First-principles data

At the r2SCAN level, CdO (P3m1) shows a lattice vibrational entropy at 50 K of 9.8 J/(mol K), a lattice vibrational entropy at 100 K of 22.6 J/(mol K), a lattice vibrational entropy at 200 K of 43.0 J/(mol K), a lattice vibrational entropy at 298 K of 59.0 J/(mol K), a lattice vibrational entropy at 600 K of 90.8 J/(mol K) and a lattice vibrational entropy at 1000 K of 115.6 J/(mol K). In experiments on CdO (Fm-3m), the standard entropy is 54.8 J/(mol K) (298.15 K, evaluated compilation).
According to r2SCAN, Cr3Ga (Pm-3n) has a lattice vibrational entropy at 50 K of 6.8 J/(mol K), a lattice vibrational entropy at 100 K of 32.8 J/(mol K), a lattice vibrational entropy at 200 K of 83.6 J/(mol K), a lattice vibrational entropy at 298 K of 119.6 J/(mol K), a lattice vibrational entropy at 600 K of 186.8 J/(mol K) and a lattice vibrational entropy at 1000 K of 237.2 J/(mol K).